crystal & symmetry & system & theory & result & measured \\
\hline
HgZnSe$_{2}$ & Pmn2$_{1}$, orthorhombic & - & Stillinger-Weber (force field) & bulk modulus B$_{0}$ 59 GPa & - \\
Fe$_{2}$P$_{5}$O$_{16}$ & P2/c, monoclinic & - & HSE06 & largest sphere-integrated Fe moment magnitude 4.02 μB & - \\
NbS$_{2}$F$_{2}$(10$\bar{2}$) surface & P$\bar{1}$, triclinic & outermost layer half a layer of S, subsurface half a layer of S and F & r2SCAN+rVV10 & mean tensile surface stress (τ$_{11}$ + τ$_{22}$)/2 0.0 N/m & - \\
NpO$_{3}$F$_{2}$ & C2/m, monoclinic & - & r2SCAN shifted to the HSE06 gap+SOC & calculated onset energy in excess of the band gap E$_{g}$ 0.00 eV; photon energy at which the direct absorption coefficient reaches 10 μm⁻¹ 2.30 eV; photovoltaic efficiency limit of a 0.5 μm film from direct optical transitions 24.0 % & - \\
Ti(0001) on a Ti-ended Ti$_{5}$Si$_{3}$(0001) substrate & - & - & r2SCAN+rVV10 & work of separation 4.01 J m-2; work of adhesion (lesser of the work of separation and twice the metal surface energy) 4.01 J m-2; vertical distance across the interface 1.56 angstrom & - \\
HgZn$_{3}$SeTe$_{3}$ & R3m, rhombohedral & 1 GPa & r²SCAN & lowest q = 0 optical phonon frequency ν$_{opt}$ (minus sign if imaginary) 19.94 cm^-1 & - \\
α-MgAgSb & - & - & r²SCAN & mass per unit volume 6.27 g cm⁻³ & - \\
BiScO$_{3}$ & Pcca, orthorhombic & - & r2SCAN shifted to the HSE06 gap & index of refraction along a at a wavelength of 589 nm 2.27; n$_{b}$(589 nm) 2.23; refractive index n in the crystallographic c direction at λ = 589 nm 2.17 & - \\
MgHgS$_{2}$ & P3m1, trigonal & - & rSCAN & hole eff. mass (directional harmonic avg.) 0.407 m0 & - \\
SrLaSbTe & R3m, rhombohedral & La-on-Sr antisite defect (LaSr), optimal growth conditions for forming the defect & r2SCAN+rVV10 with HSE06 band edges & defect formation energy with E$_{F}$ halfway between the VBM and CBM -0.46 eV & - \\
Tl$_{2}$TeO$_{3}$ & P$\bar{3}$, trigonal & - & r²SCAN & average volume per atom 21.5 Å^3/atom & Tl2TeO3 (Pban): volume = 20.07 Å³/atom (diffraction) \\
Ba$_{2}$PtGa & R3m, rhombohedral & - & optB86b-vdW & mass per unit volume 6.11 g cm⁻³; decomposition energy ΔE$_{d}$ (compound minus competing phases) 24 meV atom⁻¹; electronic DOS g(E$_{F}$) 1.12 per eV per atom & - \\